Simulation summary

C22H10Cl4N2 [P-1] was studied in r2SCAN+rVV10, where its energy above hull equals 347 meV/atom, its cohesive energy equals 5.41 eV/atom and its density equals 1.62 g/cm³.
Within r2SCAN+rVV10, K2CeBiSe4 [P2/m] is found to have a volume of 31 Å³ per atom.
Within DFT (r2SCAN), GaCuPdZr [F-43m] is found to have a states at the Fermi level per eV per atom of its element (Zr 4d) of 0.69, a states at the Fermi level per eV per atom of its element (Pd 4d) of 0.16, a states at the Fermi level per eV per atom of its element (Cu 3d) of 0.14, a states at the Fermi level per eV per atom of its element (Ga 4s) of 0.014 and a states at the Fermi level per eV per atom of its element (Ga 4p) of 0.25.
Y2Cl3 [C2/m] (absolute temperature 300 K) was studied in r2SCAN+rVV10, where its cubic forces at classical thermal displacements percent of harmonic equals 20, its four phonon percent of heat carrying phonons scattering equals 6 and its tunnelling percent of conductivity equals 3.
Within hybrid DFT (HSE06), CaLaN [P4/nmm] is found to have a calculated band gap of 0.0 eV.
Cr2NiAg2S6 [C2/m] was studied in DFT (r2SCAN), where its mean field temperature equals 305 K, its Curie Weiss temperature equals -177 K, its magnon bandwidth equals 55 meV, its fastest magnon speed equals 23 km/s and its slowest magnon speed equals 5.3 km/s.
Within DFT (LDA), CsCl-type CoSi (remark: without LO-TO splitting) is found to have a highest zone-center phonon frequency of 286 cm⁻¹. When CoSi (P213) is measured, the highest zone-centre phonon is 420 cm⁻¹ (single crystal, infrared reflectivity).
A Mg-on-Si substitution in α-Si3N4 (Wyckoff site 6c, atomic coordinates 0.09, 0.83, 0.29) was studied in hybrid DFT (HSE06) (remark: further charges may be stable), where its zero phonon line (electron capture at charge -1) equals 4.62 eV, its relaxation energy (electron capture at charge -1) equals 0.87 eV, its mean phonon energy (electron capture at charge -1) equals 94 meV, its lower bound on the Huang Rhys factor (electron capture at charge -1) equals 9.3, its classical barrier to nonradiative capture (electron capture at charge -1) equals 4.01 eV and its emission peak if radiative (electron capture at charge -1) equals 3.75 eV.
Within DFT-PBEsol, antiferrodistortive TiSrO3 (biaxial ε∥ = -3%, (001) plane) is found to have a volume of 11 Å³ per atom. In experiments on unstrained TiSrO3 (I4/mcm), the volume is 11.84 Å³/atom (diffraction).
Within DFT-PBEsol, Zn2Ag3La [P6/mmm] is found to have a lowest optical phonon at the zone centre (negative if imaginary) of 40.21 cm⁻¹, a resistivity from phonons at 300 K (in the basal plane) of 38.76 μΩ cm, a resistivity from phonons at 300 K (along c) of 17.51 μΩ cm, an electron-phonon coupling constant λ of 0.461 and an electrons' mean free path at 300 K of 4.860 nm.
Within Eliashberg theory (on r2SCAN's linear response, with PBEsol's spin-orbit correction), Al3PtSc3Si2 [P-62m] is found to have a Sommerfeld coefficient γ in r2SCAN, with any correction for spin-orbit coupling of 13.10 mJ/(mol K²), a superconducting temperature by anisotropic Eliashberg theory in r2SCAN, with any correction for spin-orbit coupling of 1.5 K, an electron-phonon coupling λ in r2SCAN, with any correction for spin-orbit coupling of 0.46, a superconducting temperature by isotropic Eliashberg theory in r2SCAN, with any correction for spin-orbit coupling of 1.1 K, a London penetration depth without defects in r2SCAN, with any correction for spin-orbit coupling of 74 nm and a coherence length without defects in r2SCAN, with any correction for spin-orbit coupling of 358 nm.
TiAuZn [P4mm] was studied in AM05, where its net magnetic moment equals 0.0 μB per atom.
MoTi2In [P4/mmm] was studied in hybrid DFT (HSE06), where its calculated band gap equals 0.0 eV.
Within HSE06 + spin-orbit coupling, electrons as charge carriers in PdFeHf2Sb2 [I-42d] is found to have a highest power factor over relaxation time (300 K) of 6.6 ×10¹⁰ W/(m K² s), a highest power factor over relaxation time (600 K) of 25 ×10¹⁰ W/(m K² s) and a highest power factor over relaxation time (900 K) of 50 ×10¹⁰ W/(m K² s).
YMg2As2 [P-3m1] was studied in hybrid DFT (HSE06), where its elastic constant C33 equals 111.2 GPa, its elastic constant C44 equals 53.16 GPa, its Poisson's ratio (Hill average) equals 0.255, its longitudinal speed of sound in a polycrystal equals 5.364 km/s, its transverse speed of sound in a polycrystal equals 3.076 km/s and its elastic Debye temperature equals 362.1 K.
Within DFT (r2SCAN), a B-on-Ga substitution neighboring a Li-on-Ga substitution in hexagonal GaN (remark: the host may rearrange around B_Ga–Li_Ga(+2); the host may rearrange around B_Ga–Li_Ga(+1)) is found to have a transition level above valence band (+2/+1) of -0.62 eV.
Within DFT (r2SCAN), Ti6Ca2O11N2 [Cm] is found to have a formation energy of -3.0 eV per atom.
IrAgRbF6 [C2] was studied in hybrid DFT (HSE06), where its calculated band gap equals 2.1 eV.
TbYO2Te [P21/m] was studied in DFT (r2SCAN), where its electron density of states mass equals 1.1 m_e, its effective density of conduction states at 300 K equals 3.1e+19 per cm³, its distance to the next conduction band equals 0.00 eV, its hole mass equals 0.58 m_e, its hole density of states mass equals 2.1 m_e and its effective density of valence states at 300 K equals 7.8e+19 per cm³.
Within hybrid DFT (HSE06), Pd8CuCo [Cmmm] (pressurized to 3 GPa) is found to have a volume of 14 Å³ per atom.
The (100) surface of InAl5As6 [C2] (6.1 Å film) was studied in HSEsol, where its surface electron affinity equals 4.8 eV.
LiScSn2O6 [R3] was studied in DFT-PBEsol, where its mean electron effective mass equals 0.42 electron masses.
Within DFT (r2SCAN), Pd9TaMg2 [P4/mmm] is found to have a colour CIELAB (L*) of 85, a colour CIELAB (a*) of -4, a colour CIELAB (b*) of 6 and a colour CIELAB (C*) of 7.
Within DFT (r2SCAN), AuBa5O [C2/c] is found to have a resistivity times mean free path along worst axis of 80.8 ×10⁻¹⁶ Ω m² and a spin polarisation of current of -10 %.